[r2SCAN] FrGa3 (I-4m2): nearest neighbours (Ga–Ga) = 2.48 Å, nearest neighbours (Fr–Ga) = 3.76 Å, nearest neighbours (Fr–Fr) = 3.78 Å
[r²SCAN+rVV10] Sm2Te3 (Pnma): mean Bader charge (Sm) = 1.72 e, mean Bader charge (Te) = -1.15 e
[r²SCAN+U] MgV4O10 (P-1): Neel temperature = 11 K, mean field temperature = 18 K, Curie Weiss temperature = 7.0 K, magnon bandwidth = 14 meV, fastest magnon speed = 2.8 km/s, slowest magnon speed = 1.3 km/s
[r2SCAN] Y6PdCu5 (Cmmm): states at the Fermi level = 0.58 per eV per atom
[r²SCAN and r²SCAN+rVV10] BaAg2SnSeS3 (P1): largest Pockels coefficient = 6.02 pm/V, largest n3r = 92.7 pm/V, largest n3r over the permittivity along the field = 7.37 pm/V
[r2SCAN] Y2Pd3AgGa4 (P-4m2): field gradient Vzz (Y) = 4.64 ×10²¹ V/m², field gradient's asymmetry (Y) = 0.04, field gradient Vzz (Ag) = 1.31 ×10²¹ V/m², field gradient's asymmetry (Ag) = 0.00
[r2SCAN] Ni3Te2 (Ibam): volume = 16.5 Å³ per atom; vs observed: Ni3Te2 (P21/m): volume = 17.41 Å³/atom (diffraction)
[EAM (force field)] Ta8W (I4/mmm): lowest optical phonon at the zone centre (negative if imaginary) = 68.16 cm⁻¹